{"formula": "Ti2S", "sg": "Pnnm", "xc": "DFT-PBEsol", "plasma frequency along the a axis [eV]": 1.9, "b-axis plasma energy [eV]": 2.0, "Drude plasma energy ħω_p in the c direction [eV]": 2.6}
{"formula": "La2NiGaO6", "sg": "C2/m", "case": "spins alternating (010) planes", "xc": "DFT-r2SCAN", "theoretical density [g cm⁻³]": 7.154, "average nearest-neighbor distance [Å]": 2.003}
{"formula": "CsRbHfCl2I4", "sg": "Cm", "xc": "DFT-r2SCAN", "V/N [Å³/atom]": 40}
{"formula": "CeSi2 (cerium disilicide)", "sg": "I4_1/amd", "xc": "DFT-r2SCAN", "density of electronic states at εF [per eV per atom]": 0.71}
{"formula": "Be15NiSe16", "sg": "C2/m", "xc": "r2SCANh", "ΔEf [eV per atom]": -0.4}
{"formula": "HfSiO4 (hafnium silicate)", "sg": "P6_3mc", "xc": "DFT-r2SCAN", "remark": "without LO-TO splitting", "ω_max(Γ) [cm⁻¹]": 1137, "expt.": "HfSiO4 (I41/amd): highest zone-centre phonon = 1022 cm⁻¹ (powder, Raman spectroscopy)"}
{"formula": "FePtNi10", "sg": "C2/m", "case": "-2.4% strain applied along the [010] axis", "xc": "r2SCAN+rVV10", "DOS near EF (about ±0.4 eV) [states/eV per atom]": 0.947, "spin polarisation of the electronic states near the Fermi level [%]": -69.82, "highest spin moment of any atom [μ_B]": 3.244}
{"formula": "Ge3Se2S", "sg": "C2/m", "case": "holes", "xc": "HSE06 + spin-orbit coupling", "maximum power factor per unit relaxation time (PF/τ) at 300 K [×10¹⁰ W/(m K² s)]": 5.0, "maximum power factor per unit relaxation time (PF/τ) at 600 K [×10¹⁰ W/(m K² s)]": 24, "maximum power factor per unit relaxation time (PF/τ) at 900 K [×10¹⁰ W/(m K² s)]": 58}